Simulation summary

With mBEEF, we obtain for cubic HfAgZn2 (Fm-3m, No. 225) a heat of formation of -0.1 eV per atom. With PBE, we obtain for Mg2Pb (Fm-3m) a single-crystal elastic constant C33 of 59.6 GPa, a single-crystal elastic constant C44 of 25.7 GPa and a single-crystal elastic constant C66 of 25.7 GPa. In the lab, it shows a C44 of 30.9 GPa. With r2SCAN + SOC, we obtain for holes in monoclinic Cu2HgSnTe2S2 (C2, No. 5) (remark: The undoped crystal's own electrons and holes change the coefficient by 10 μV/K or more up to 10¹⁹ per cm³ at 300 K, up to 10²⁰ at 600 K and up to 10²⁰ at 900 K, and the second set's often at heavier doping and lower temperature too. Those values, of which some even have their sign reversed, hang on the gap, and on giving electrons and holes the same relaxation time. r2SCAN usually makes a gap too narrow. HSE06 gives these bands a gap of 0.51 eV) a peak thermoelectric power factor per relaxation time at 300 K for a thermopower magnitude of 100 μV/K or more of 7.9 ×10¹⁰ W/(m K² s). With PET-OMAD-S (machine-learned potential), we obtain for trigonal ordered Cd0.25Hg0.5Zn0.25S (P3m1, No. 156) a minimum optical phonon frequency ω_min at the Γ point (imaginary modes negative) of 21.01 cm-1, an average κ_L at 300 K of 1.393 W/(m K), a κ_L perpendicular to c at 300 K of 1.619 W/(m K), a lattice thermal conductivity in the c direction at 300 K of 0.939 W/(m K) and a directionally averaged lattice thermal conductivity at 300 K without isotope scattering of 1.408 W/(m K). Calculations on Sm at the Ba position in orthorhombic Ba3HfF10 (Cmcm, No. 63) (on the 4c site with fractional coordinates (0, 0.11, 0.25)) with HSE06 (remark: 4f levels left out) yield a transition level ε(+1/0) measured from the VBM of 8.06 eV and a transition level ε(+1/0) measured down from the CBM of 0.90 eV. With r2SCAN, we obtain for ScHf4Rh5 (P4/mmm) an unscreened plasma frequency of 5.79 eV, an rms Fermi velocity ⟨v_F²⟩^(1/2) of 5.13 ×10⁵ m/s, an interconnect figure of merit ρλ of 8.02 ×10⁻¹⁶ Ω m², a smallest principal plasma frequency of 5.71 eV, a largest intraband plasma frequency of 5.83 eV and a ρλ product along the best axis of 7.62 ×10⁻¹⁶ Ω m². Calculations on monoclinic Pb3SnSeTe2S (C2, No. 5) with HSE06 yield a calculated density of 7.336 g/cm³, a mean nearest-neighbour (NN) spacing of 2.945 angstrom, an a of 8.804 angstrom, a unit-cell edge length b of 18.15 angstrom, a length of lattice vector c of 7.659 angstrom and a β (conventional cell) of 125.1 deg. Calculations on Rb2Zn5Sb4 (Cmcm) with HSE06 yield a calculated electronic band gap of 0.1 eV. With r2SCAN, we obtain for tetragonal Sc5Pt2As (I4/mcm, No. 140) a V_zz(As) of 2.85 ×10²¹ V/m², a quadrupole asymmetry parameter for arsenic of 0.00, a magnitude of the As quadrupole coupling constant of 21.4 MHz and a highest-frequency As NQR line of 10.7 MHz. Calculations on amorphous Al–La–Hf–O (17.8 at.% Al, 14.7 at.% La, 6.2 at.% Hf and 61.2 at.% O) with r2SCAN+rVV10 (remark: a learned potential made the glass) yield a constant-volume specific heat (harmonic approximation, 500 K) of 0.477 J g⁻¹ K⁻¹ and a constant-volume specific heat (harmonic approximation, 600 K) of 0.495 J g⁻¹ K⁻¹. Calculations on monoclinic K6AuCl5 (C2/m, No. 12) with r2SCAN+rVV10 shifted to the HSE06 gap yield a lowest photon energy with direct absorption coefficient α_dir ≥ 1 μm⁻¹ of 4.81 eV, a calculated absorption edge offset above E_g of 0.03 eV, a lowest photon energy with direct absorption coefficient α_dir ≥ 10 μm⁻¹ of 4.86 eV, an absorption coefficient at 589 nm from direct transitions of 0.00 per μm and a photovoltaic efficiency limit of a 0.5 μm film from direct optical transitions of 0.0 %. Calculations on monoclinic Ag2PdO2 (C2/m, No. 12) with HSE06 yield a calculated electronic band gap of 1.6 eV. With r2SCAN shifted to the HSE06 gap, we obtain for trigonal CaVSeO6 (P-31c, No. 163) a n(E ⊥ c) at 589 nm of 2.22 and a refractive index n_c at 589 nm of 1.93. With r2SCAN, we obtain for hexagonal Ba3SnIr2O9 (P63/mmc, No. 194) a shear modulus G of 60 GPa and a Young's modulus of elasticity of 159 GPa. Calculations on Hg2Mg2STe2Se (Amm2) (on the lattice of Cd2Mg2STe2Se) with PET-OMat-S (machine-learned potential) yield a minimum optical phonon frequency ω_min at the Γ point (imaginary modes negative) of 19.81 cm-1. With r2SCAN + SOC, we obtain for CuCr4SnSe8 (F-43m) a m_orb(Cu) for M ∥ a of 0.007 μ_B and a m_orb(Cr) for M ∥ a of -0.005 μ_B. With HSE06, we obtain for tetragonal double perovskite barium yttrium tantalate a calculated direct band gap of 5.08 eV. When Ba2YTaO6 (Fm-3m) is measured, the band gap is 4.6 eV (powder, diffuse reflectance). With r2SCAN, we obtain for orthorhombic Sm2FeN3 (Immm, No. 71) an electron effective mass along [100] of 0.24 m_0, an electron effective mass along c of 0.51 m_0 and an electron mass parallel to the b-axis of 1.2 m_0. With r2SCAN, we obtain for pyrochlore cadmium pyroantimonate (600 K) a median mean free path of heat-carrying phonons of 22 nm, a median group velocity of heat-carrying phonons of 2.9 km/s and a median phonon lifetime (heat-carrying modes) of 7.9 ps. Calculations on monoclinic RbAg3Te2 (001) (C2/m, No. 12) (top layer Rb, then Te, from the bulk band edges) with r2SCAN+rVV10 yield a surface electron affinity χ of 2.1 eV. With HSE06, we obtain for a S–Zn defect pair (S_O–Zn_Ga) in β-gallium oxide (C2/m, No. 12) (remark: shallow levels aren't counted) a min. stable charge state of -1 e. With r2SCAN, we obtain for orthorhombic LaTaN2 (Pnma, No. 62) a heat of formation of -1.5 eV per atom. With r2SCAN, we obtain for monoclinic ordered Ga1.5Al0.5NAs (010) (Cm, No. 8) (5.3 Å thick film) a mean nearest-neighbour (NN) spacing of 2.020 angstrom, a slab thickness between the outermost nuclei of 4.522 angstrom and a shortest interatomic distance of 1.823 angstrom. Calculations on H at an interstitial site in β-GaAlO3 with r2SCAN with HSE06 band edges (remark: further charges may be stable) yield a transition level ε(+1/-1) measured from the VBM of 4.22 eV and a transition level ε(+1/-1) measured down from the CBM of 0.91 eV. Calculations on orthorhombic Ge3SiC (Ima2, No. 46) with PBEsol yield a density of states N(E) averaged over approximately E_F ± 0.2 eV of 0.144 states/eV per atom. Calculations on hexagonal Hf2ZnC (10-10) (P63/mmc, No. 194) (14.0 Å thick film) with PET-MAD-S 1.6 (machine-learned potential) yield a specific surface energy of 2.4 J/m2. Calculations on Al at the Si position in orthorhombic CsSmSiS4 (P212121, No. 19) with r2SCAN+rVV10 with HSE06 band edges yield a luminescence band width at 300 K for capture of an electron by the defect with charge 0 of 0.58 eV. With r2SCAN, we obtain for the (100) surface of KH2PO4 (Fdd2) (ending in O over HO) an outward displacement of the outermost O atoms relative to the slab centre of -0.06 angstrom. Calculations on rhombohedral SrBiO3 (R3, No. 146) with r2SCAN yield a most intense Raman peak of 576 cm-1, a percentage share of the strongest Raman line in the spectrum's area of 42, an absolute Raman scattering efficiency of the strongest line of 1300 ×10⁻⁹ per cm per sr, a summed Raman efficiency ΣS_i (all peaks) of 3100 ×10⁻⁹ per cm per sr and an average high-frequency dielectric constant ε_∞ of 4.58. With r2SCAN, we obtain for cubic Ti3WN4 (Pm-3m, No. 221) an atomic volume of 10 Å^3/atom. With r2SCAN, we obtain for SrCu3As2 (C2/m) a mean Bader basin volume V_Bader of Sr of 18.8 Å³, a mean Bader basin volume V_Bader of Cu of 13.3 Å³ and a mean Bader basin volume V_Bader of As of 24.3 Å³. With r2SCAN+SOC, we obtain for Y3AuZn2 (P-3m1) a calculated electronic band gap of 0.0 eV.